Calculated properties

NiCs<sub>2</sub>GeCl<sub>6</sub> in Fm-3m was studied in r²SCAN+rVV10, where its density equals 3.91 g/cm³ and its cohesive energy equals 3.44 eV/atom.
Within PBEsol on HSE06 bands with spin–orbit coupling, zincblende InP (-3% axial strain in the [001] direction) is found to have an electron mobility at 300 K (mean over directions) of 3668 cm²/(V s), an electron mobility at 300 K (along the stress) of 3779 cm²/(V s), an electron mobility at 300 K (across the stress, on average) of 3613 cm²/(V s), a hole mobility at 300 K (mean over directions) of 402.0 cm²/(V s), a hole mobility at 300 K (along the stress) of 622.4 cm²/(V s) and a hole mobility at 300 K (across the stress, on average) of 291.8 cm²/(V s). In experiments on unstrained InP (F-43m), the electron mobility is 5400 cm²/(V s) (300 K, handbook's upper value for pure samples). In experiments on unstrained InP (cubic, F-43m), the hole mobility is 150 cm²/(V s) (300 K).
Within LDA, β-Pd<sub>3</sub>Mg in Pm-3m (compare: elements) is found to have a volume in LDA of 14.42 Å³ per atom and a formation energy in LDA of -0.479 eV per atom.
YNaRb<sub>2</sub>Cl<sub>6</sub> in Fm-3m was studied in r²SCAN+rVV10, where its volume equals 29.3 Å³ per atom.